[LDA+SOC] antifluorite dilithium selenide (space group Fm-3m), biaxially strained by +1.5% in the (001) plane: average electron effective mass = 0.38 m_e
[r²SCAN+U+rVV10] Cs2SnVBr6 (space group Fm-3m): total magnetic moment per atom = 0.00 μ_B/atom
[DFT-PBE] Hf4Mo3Pt (space group Im-3m): ρ = 13.64 g/cm3, decomposition energy (negative if stable) = 75 meV/atom, cohesive energy per atom = 6.57 eV per atom, electronic density of states at the Fermi level N(EF) = 1.01 per eV per atom
[r²SCAN+U] V2O3 (divanadium trioxide) (space group C2/c): average volume per atom = 10.2 Å³/atom [observed: volume = 10.01 Å³/atom (diffraction)]
[DFT (r2SCAN)] RbBF4 (rubidium fluoroborate) (space group Pnma): ρ = 3.15 g/cm3, decomposition energy (negative if stable) = -299 meV/atom, cohesive energy per atom = 5.00 eV per atom
[DFT (r2SCAN)] Ni2PtO4 (space group Cmmm): total magnetic moment per atom = 0.00 μ_B/atom
[DFT-PBEsol] KNaTe (space group P4/nmm): static dielectric constant κ = 8.9
[DFT (r2SCAN)] ThIrP (space group I41md): ρ = 12.57 g/cm3, cohesive energy per atom = 6.89 eV per atom, electronic density of states at the Fermi level N(EF) = 0.53 per eV per atom
[DFT-PBEsol] CaLaAl2Si2 (space group P-6m2): ωln = 12.5 meV, defect-free London length λL = 75 nm, clean-limit coherence length = 82 nm, Fermi-surface variation of the superconducting energy gap Δ = 55 %, λ × mean-squared phonon energy = 246 meV²
[WC] AlB2-type MgB2 (space group P6/mmm): lowest ω_opt(Γ) (< 0 if imaginary) = 356.5 1/cm
[PBEsol with the coupling to phonons] Nb2MoOs (space group Fm-3m): electronic specific heat coefficient γ = 5.37 mJ/(mol K²)
[PBE+D3(BJ)] TiS2 (space group P-3m1), sheet, 1 layer: cleavage energy = 0.53 J/m²
[DFT (r2SCAN)] BaAgZnSb2 (space group P4/nmm): ρ = 6.61 g/cm3, decomposition energy (negative if stable) = 84 meV/atom, cohesive energy per atom = 2.83 eV per atom, electronic density of states at the Fermi level N(EF) = 0.32 per eV per atom
[PET-MAD-S 1.6+D3(BJ) (machine-learned potential)] B2NP (space group Amm2): K0 = 173 GPa
[GW (G₀W₀@PBEsol)] GaBP2 (space group R3m), biaxially strained by +3% in the (0001) plane: theoretical energy band gap = 1.35 eV
[DFT (r2SCAN)] Ta3Mn3SiB2 (space group P-62m): ΔEf = -0.52 eV per atom
[HSE06+D3] tetragonal BiOI (space group P4/nmm): total magnetic moment per atom = 0.00 μ_B/atom
[r²SCAN+rVV10] CsIBr2 (cesium dibromoiodate(I)) (space group R-3m): ρ = 4.54 g/cm3, decomposition energy (negative if stable) = -45 meV/atom, cohesive energy per atom = 2.43 eV per atom [observed: CsIBr2 (Pnma): density = 4.25 g/cm³ (298 K)]
[DFT (r2SCAN)] La2Ta17 (space group I4/mmm): total magnetic moment per atom = 0.03 μ_B/atom
[r²SCAN+rVV10] UMoO5 (space group P222_1): ΔEf = -2.85 eV per atom
[r²SCAN+rVV10] YHfRh2 (space group Cmcm): ρ = 10.42 g/cm3, decomposition energy (negative if stable) = -11 meV/atom, cohesive energy per atom = 6.58 eV per atom, electronic density of states at the Fermi level N(EF) = 0.56 per eV per atom
[r²SCAN+rVV10] NaHfON (space group R3m): ΔEf = -2.26 eV per atom
[DFT-PBEsol] NbO2 (niobium(IV) oxide) (space group Pbcn), wavelength: 633, thickness: 200: a* (+ red, − green) = 2, CIELAB b* = 29, C*ab = 29, fraction of incident solar radiation absorbed by a flat surface = 54 %, visible light transmission (VLT) at 200 nm film thickness = 0.0 %, width of the spectral range with hyperbolic behavior = 0.00 eV
[HSE06, with the vacuum from r²SCAN+rVV10] LaOI (lanthanum oxide iodide) (space group P4/nmm), (001) face: surface HSE06 ionisation potential (IP) = 6.94 eV, surface hybrid-functional (HSE06) electron affinity at the most stable facet = 2.53 eV